Formula, Space group, System, Functional, Result, experimental value
RbBrCl2, Pa-3, -, r²SCAN, mean atomic volume 34.0 A^3/atom, -
CdI (101) surface, No. 11, -, r2SCAN+D4, specific surface energy 0.13 J/m^2, -
SnCu2, No. 139, -, GGA-PBEsol, mean atomic volume 15.2 A^3/atom, -
Ra2AcNbO6, No. 87, -, r2SCANh, magnetization M 0.00 μB per atom, -
CaCl2, -, "sheet, bilayer, 180° twist, Cl on top of Cl", optB88-vdW, bilayer E_bind per unit area 0.151 J/m^2, -
ZrFe4Be4Al4, No. 139, -, r²SCAN, maximum local magnetic moment 2.11 Bohr magnetons; saturation magnetization 0.57 T; spin polarization ratio at the Fermi energy (absolute value) 28 %; energy gain of the FM state over the most stable alternative spin configuration 44 meV per magnetic atom, -
fcc Ba, -, -, WC, calculated band-gap energy 0.00 eV, "Ba (Im-3m): band gap = 0 eV (a metal, no gap)"
Li3Ge4Cl11, No. 2, -, r²SCAN, magnetization M 0.00 μB per atom, -